In the gas phase, uranium has an ionization energy of 6.19 eV as a free atom. Neptunium's ionization energy is 6.27 eV.